Computed values

Calculations on Zn5Au2Pd in I4/mmm (at 8 gigapascals) with OFR2 yield an average DOS within approximately ±0.2 eV of the Fermi level of 0.210 states/eV per atom.

Calculations on Cu2InGaO4 in P-6m2 with PET-MAD-S 1.6 (machine-learned potential) yield an elastic stiffness coefficient c44 of 26.24 GPa, a Poisson's ratio (Voigt–Reuss–Hill average) of 0.357, a speed of sound (longitudinal, polycrystalline) of 5.789 km s⁻¹, a transverse sound velocity vt of the polycrystalline aggregate of 2.727 km s⁻¹ and a ΘD (elastic) of 396.3 K.

Calculations on AlNi14P in P4/mmm with r2SCAN yield a local magnetic moment on Al of -0.04 μ_B.

Calculations on MoF3 in R-3c with r2SCAN+U yield an atomic volume of 14.2 A^3/atom. Measurements on it find a volume of 14.10 Å³/atom (diffraction).

Calculations on GdCeO2S in P3m1 with r2SCAN yield a convex hull distance ΔE_hull of 10 meV/atom, a cohesive energy (E_coh) of 6.72 eV/atom and a D_calc of 6.64 g/cc.

Calculations on Sn3HgCs2S8 in P2_12_12_1 with r2SCAN+rVV10 yield a minimum tin–sulfur bond distance d_min of 2.35 Å, a minimum mercury–sulfur bond distance d_min of 2.55 Å and a minimum cesium–sulfur bond distance d_min of 3.53 Å.

Calculations on Ba replacing Cs in MoKCs2F6 in Fm-3m (1-in-6 replacement) with r2SCAN+D3(BJ)-ATM yield an energy of substitution of 0.85 eV.

Calculations on TiAu4 in C2/m with rMS-RPBEl (remark: doubtful: it includes the strain energy of another functional's geometry) yield a ΔEf of -0.32 eV/atom.

Calculations on ZnFe2Y in R3m with PET-OMat-S (machine-learned potential) yield an atomic volume of 17.3 A^3/atom.

Calculations on FeNdGe2 in P-1 with r2SCAN yield a neodymium 5d occupation number per atom of 2.3, an EF-referenced center of mass of the occupied Nd 5d partial DOS of -2.57 eV, an iron 3d occupation number per atom of 6.9, an EF-referenced center of mass of the occupied Fe 3d partial DOS of -2.35 eV, a germanium 4s occupation number per atom of 1.4 and an EF-referenced center of mass of the occupied Ge 4s partial DOS of -9.02 eV.

Calculations on Hf3Ba2S8 in C2/m with LDA (remark: doubtful) yield a hole conductivity effective mass (directional harmonic mean) of 1.314 m_0.

With r2SCAN, we obtain for BaZn2(BO3)2 in P212121 a heat capacity per unit mass at constant volume and 298 K of 0.480 J/g·K.